Simulation summary

crystal & space group & method & effective isotropic shear modulus μ [GPa] & Young's modulus (isotropic average) [GPa] & isotropic Poisson's ratio & elastic stiffness coefficient c$_{11}$ [GPa] & elastic stiffness coefficient c$_{12}$ [GPa] & elastic stiffness coefficient c$_{13}$ [GPa] & observed \\
\hline
ZnCr2O4 & Fd-3m & B3LYP & 85.5 & 223 & 0.303 & 279 & 143 & 143 & - \\
elpasolite CABB & - & AM05 & 7.91 & 21.2 & 0.342 & 34.9 & 16.2 & 16.2 & Young's modulus 22.6 GPa, C11 40.2 GPa (single crystal, 293 K, Brillouin light scattering), C12 17.6 GPa (by inelastic x-ray scattering, on a single crystal) \\